When Cs2CuVS4 (space group Fddd) is calculated with HSE06, the computed direct gap Eg^dir is 2.63 eV.
We ran HSE06+D3 on BiAuOSe (space group Cmme) and found that its computed direct gap Eg^dir is 0.77 eV, its ρ_calc is 11.17 g cm⁻³ and its decomposition energy ΔEd (compound minus competing phases) is 32 meV/atom.
When Ba2As2O7 (space group Pnma) is calculated with r²SCAN, the computed direct gap Eg^dir is 4.43 eV.
When CsYO2 (space group P63/mmc) is calculated with HSE06, the computed direct gap Eg^dir is 4.50 eV, the ρ_calc is 5.74 g cm⁻³ and the decomposition energy ΔEd (compound minus competing phases) is -25 meV/atom.
When KLuNb2O7 (space group I-4m2) is calculated with HSE06, the computed direct gap Eg^dir is 3.70 eV and the ρ_calc is 5.74 g cm⁻³.
When Tl2Ti4O9 (space group C2/m) is calculated with r²SCAN, the computed direct gap Eg^dir is 3.25 eV.
When Sr3Mg3Sb4 (space group I-43d) is calculated with HSE06, the computed direct gap Eg^dir is 1.36 eV.
When Be2(CO3)F2 (space group Cmm2) is calculated with r²SCAN, the computed direct gap Eg^dir is 7.29 eV.
We ran HSE06 on rock salt CsBr (space group Fm-3m) and found that its computed direct gap Eg^dir is 5.57 eV. As measured, CsBr (CsCl type, Pm-3m) has a band gap of 7.3 eV (mostly low-temperature values).
When Cs3CoO3(O2) (space group C2/m) is calculated with r²SCAN+U, the computed direct gap Eg^dir is 0.85 eV.
When Rb3Ac2Ta3O12 (space group R3) is calculated with HSE06, the computed direct gap Eg^dir is 4.94 eV.
We ran HSE06 on CsCuO (space group Cmcm) and found that its computed direct gap Eg^dir is 2.22 eV.
We ran r²SCAN+rVV10 on Li2Br3O2(ClO2) (space group Cm) and found that its computed direct gap Eg^dir is 1.84 eV.
When CuHS (space group Pmn2_1) is calculated with HSE06, the computed direct gap Eg^dir is 2.40 eV.
We ran HSE06 on Cu2GeSe3 (space group Cc) and found that its computed direct gap Eg^dir is 0.46 eV. In experiments on Cu2GeSe3 (Cc), the band gap is 0.81 eV (300 K, optical absorption edge).
We ran HSE06 on Rb3Sn2O3Br (space group P-3m1) and found that its computed direct gap Eg^dir is 3.15 eV.
We ran HSE06 on TaNS (space group P3m1) and found that its computed direct gap Eg^dir is 1.91 eV.
When YCuW2O8 (space group P-1) is calculated with HSE06, the computed direct gap Eg^dir is 2.58 eV.
We ran HSE06 on LiYP2Se6 (space group R3) and found that its computed direct gap Eg^dir is 2.68 eV.
We ran HSE06 on CaZnPH (space group P3m1) and found that its computed direct gap Eg^dir is 2.81 eV, its ρ_calc is 3.54 g cm⁻³ and its decomposition energy ΔEd (compound minus competing phases) is 35 meV/atom.
When BrCl (space group P2) is calculated with HSE06, the computed direct gap Eg^dir is 1.18 eV.
We ran r²SCAN on Nb2CO7 (space group Amm2) and found that its computed direct gap Eg^dir is 3.19 eV.
When TlClO3 (space group R3m) is calculated with HSE06, the computed direct gap Eg^dir is 5.66 eV.
When rhombohedral BaTiO3 (space group R3m) is calculated with HSE06, the computed direct gap Eg^dir is 4.51 eV, the ρ_calc is 5.99 g cm⁻³ and the decomposition energy ΔEd (compound minus competing phases) is -29 meV/atom. As measured, BaTiO3 (P4mm) has a density of 5.9 g/cm³. As measured, BaTiO3 (tetragonal, P4mm) has a smallest direct gap of 3.05 eV (single crystal, 298 K, from k^2 extrapolation, optical absorption edge).